Simulation summary

According to r²SCAN, MgCa2NSb (P4/mmm) (remark: without LO-TO splitting) has a highest zone-center phonon of 449 cm⁻¹. According to PET-MAD-S 1.6 (machine-learned potential), ordered Mg0.25Cd0.25Hg0.5Se (Pm) (on the lattice of MgCdHg2S4) (remark: without LO-TO splitting) has a highest zone-center phonon of 333 cm⁻¹. According to PET-OMat-S (machine-learned potential), ZnPd2V (P4/mmm) (remark: without LO-TO splitting) has a highest zone-center phonon of 257 cm⁻¹. According to MACE-MPA-0 (machine-learned potential), Zr2Sc (I4/mmm) (remark: without LO-TO splitting) has a highest zone-center phonon of 120 cm⁻¹. According to r²SCAN+rVV10, ordered K2NaSb0.5As0.5 (P-6m2) (remark: without LO-TO splitting) has a highest zone-center phonon of 176 cm⁻¹. According to GGA-PBEsol, PbCsSe3 (P-1) (remark: without LO-TO splitting) has a highest zone-center phonon of 240 cm⁻¹. At the GGA-PBEsol level, ordered In0.5Al0.25Ga0.25Se (I-42m) (on the lattice of In2AlGaTe4) (remark: without LO-TO splitting) shows a highest zone-center phonon of 335 cm⁻¹. At the SevenNet-0 (machine-learned potential) level, NiRu2Y3 (P4/mmm) (+1% biaxial strain in the (110) plane) (remark: without LO-TO splitting) shows a highest zone-center phonon of 189 cm⁻¹. At the GGA-PBEsol level, GaPt2TiSr (I-4m2) (-1.5% biaxial strain in the (001) plane) (remark: without LO-TO splitting) shows a highest zone-center phonon of 251 cm⁻¹. At the rev-vdW-DF2 level, GaHgBr (P3m1) (remark: without LO-TO splitting) shows a highest zone-center phonon of 113 cm⁻¹. According to PET-OMAD-S (machine-learned potential), Ge5C (P-6m2) (on the lattice of Si5C) (remark: without LO-TO splitting) has a highest zone-center phonon of 689 cm⁻¹. In the lab, Cs2GeF6 (Fm-3m) shows a highest zone-centre phonon of 614 cm⁻¹ (powder, Raman). According to GGA-PBEsol, Cs2GeF6 (Fm-3m) (remark: without LO-TO splitting) has a highest zone-center phonon of 570 cm⁻¹. According to SevenNet-0 (machine-learned potential), NbScMg2O6 (R3) (remark: without LO-TO splitting) has a highest zone-center phonon of 737 cm⁻¹. At the r²SCAN level, Tb3NS3 (Pnma) (remark: without LO-TO splitting) shows a highest zone-center phonon of 615 cm⁻¹. At the r²SCAN level, Mg2Hg2Sr3P4 (P-3m1) (remark: without LO-TO splitting) shows a highest zone-center phonon of 331 cm⁻¹. According to r²SCAN, W (Pm-3n) (+1.5% biaxial strain in the (001) plane, other dimensions held) (remark: without LO-TO splitting) has a highest zone-center phonon of 240 cm⁻¹.